{"compound": "ZrPt2SSe5", "space_group": "P3m1", "system": "+1.5% uniaxial strain along [0001]", "method": "HISS+SOC", "remark": "doubtful", "theoretical minimum direct energy gap [eV]": 1.283}
{"compound": "In3GaAs2Sb2", "space_group": "Pmm2", "system": "+1% uniaxial strain along [010]", "method": "PET-OMat-S (machine-learned potential)", "V/N [Å³ per atom]": 31.6}
{"compound": "Fr₂CuAgO₄", "space_group": "Amm2", "system": "uniaxial strain ε = +2% along [100]", "method": "HSE06 hybrid DFT", "unit-cell parameter a [angstrom]": 5.816, "cell parameter along the b axis [angstrom]": 5.493, "lattice parameter c [angstrom]": 12.42, "density [g cm⁻³]": 5.703, "avg. NN distance r_NN [angstrom]": 2.147, "minimum first-shell distance around O [angstrom]": 1.832}
{"compound": "Ca₃Pd₇In₂", "space_group": "R-3m", "method": "r2SCAN meta-GGA", "400–700 nm absorption cross section per volume of a sphere in water in the small-particle limit [μm²/μm³]": 22, "700–1350 nm absorption cross section per volume of a sphere in water in the small-particle limit [μm²/μm³]": 5.3}
{"compound": "K₂SnSe₃", "space_group": "P-1", "experimental value": "density = 3.53 g/cm³ (triclinic, single crystal, calculated from X-ray cell)", "method": "r2SCAN+rVV10", "density [g cm⁻³]": 3.69, "formation energy ΔE_cp relative to the most competing phases [meV per atom]": 8, "cohesive energy per atom [eV per atom]": 3.28}
{"compound": "Ba2Pd4GaSn", "space_group": "P-3m1", "method": "r2SCAN meta-GGA", "spectral width of the indefinite-permittivity range [eV]": 0.19, "average interband ε₂ between 800 and 2500 nm": 13}
{"compound": "LiMnAs", "space_group": "P4/nmm", "experimental value": "density = 4.02 g/cm³ (LiMnP type, measured density)", "method": "r2SCAN meta-GGA", "shear modulus of elasticity [GPa]": 36.1, "Young's modulus E [GPa]": 86.6, "Poisson ratio": 0.20, "density [g cm⁻³]": 4.17, "bulk modulus under hydrostatic loading [GPa]": 48.0, "A_U": 0.04}
{"compound": "Ca₅Ni₂Sb", "space_group": "I4/mcm", "method": "r2SCAN meta-GGA", "electronic density of states N(E_F) with SO coupling [per eV per atom]": 0.51}
{"compound": "ordered Sn₀.₂Ge₀.₈S₀.₂Te₀.₄Se₀.₄", "space_group": "Pm", "method": "PET-OMat-S (machine-learned potential)", "isotropic shear modulus μ (Hill approximation) [GPa]": 14.46, "VRH Young's modulus [GPa]": 33.52, "ω_max(Γ) of the simulation cell [cm-1]": 238.8, "ν_H": 0.159, "longitudinal acoustic velocity (polycrystalline average) [km/s]": 2.597, "v_t (polycrystal) [km/s]": 1.654}
{"compound": "Rb₂MgCl₄", "space_group": "I4/mmm", "method": "HSE12", "theoretical band-gap energy [eV]": 6.66}
{"compound": "PrSn2", "space_group": "Cmmm", "method": "r2SCAN meta-GGA", "electronic density of states N(E_F) with SO coupling [per eV per atom]": 0.41}
{"compound": "double perovskite Ca₃WO₆", "experimental value": "a = 5.546, b = 5.809 Å (powder X-ray diffraction, on the paper's own axes)", "method": "HSE06 hybrid DFT", "unit-cell parameter a [angstrom]": 5.543, "cell parameter along the b axis [angstrom]": 5.820, "lattice parameter c [angstrom]": 9.732, "density [g cm⁻³]": 5.135, "avg. NN distance r_NN [angstrom]": 2.037, "∠(a, c) of the conventional cell [deg]": 124.5}
{"compound": "Ba₂AuZn₃", "space_group": "Fmmm", "method": "r2SCAN meta-GGA", "closest Zn–Zn contact distance [angstrom]": 2.63, "minimum gold–zinc bond distance d_min [angstrom]": 2.68, "minimum barium–gold bond distance d_min [angstrom]": 3.48}
{"compound": "Sr₂Ge₃O₈", "space_group": "C2/m", "system": "O interstitial, under the most favorable growth conditions for the defect", "method": "r2SCAN with HSE06 band edges", "E_form (E_F at midgap) [eV]": 2.00}
{"compound": "MnFe₃Co₄", "space_group": "Im-3m", "method": "r2SCAN meta-GGA", "V_zz at the Mn nucleus [×10²¹ V/m²]": 0.00, "V_zz at the Fe nucleus [×10²¹ V/m²]": -0.93, "EFG asymmetry parameter η at the Fe site": 0.00, "V_zz at the Co nucleus [×10²¹ V/m²]": -1.42, "EFG asymmetry parameter η at the Co site": 0.00, "magnitude of the Co quadrupole coupling constant [MHz]": 14.4}
{"compound": "LaRhIr₂", "space_group": "R-3m", "method": "r2SCAN meta-GGA", "bulk elastic modulus [GPa]": 189}
{"compound": "KLaS2", "space_group": "R-3m", "system": "(10-14) surface", "method": "r2SCAN+rVV10", "surface ionization potential (IP) [eV]": 4.95}
{"compound": "AuNbS₂", "space_group": "P-6m2", "method": "r2SCAN meta-GGA", "formation enthalpy [eV per atom]": -0.95}
{"compound": "Fe₂P₂N₃Br₃", "space_group": "P1", "method": "r2SCAN meta-GGA", "remark": "doubtful", "directionally averaged hole effective mass (harmonic mean) [m0]": 2.131}
{"compound": "Na4Zr3S8", "space_group": "R-3m", "method": "r2SCAN shifted to the HSE06 gap", "n(E ⊥ c) at 589 nm": 3.01, "index of refraction for c-polarized light (589 nm)": 2.41}
{"compound": "Ba₃CaPt₂O₉", "space_group": "P-3m1", "method": "r2SCAN meta-GGA", "occupation n_5p per Ba atom": 5.9, "E_F-referenced center of mass of the occupied Ba 5p partial DOS [eV]": -11.20, "occupation n_5d per Pt atom": 7.3, "E_F-referenced center of mass of the occupied Pt 5d partial DOS [eV]": -4.76, "occupation n_2p per O atom": 5.1, "E_F-referenced center of mass of the occupied O 2p partial DOS [eV]": -2.73}
{"compound": "PdHg₂", "space_group": "C2/m", "method": "GGA-PBEsol", "electronic density of states near the Fermi level (within about 0.2 eV) [states/eV per atom]": 0.343}
{"compound": "C₁₈H₁₀Cl₂O₂S₂", "space_group": "P2₁/c", "method": "TM", "remark": "doubtful: it includes the strain energy of another functional's geometry", "formation enthalpy [eV per atom]": -0.14}
{"compound": "YMg₄In₂", "space_group": "P4₂/mnm", "method": "r2SCAN meta-GGA", "real part of the dielectric function at 633 nm": -9.0, "Im(ε) at 633 nm": 26}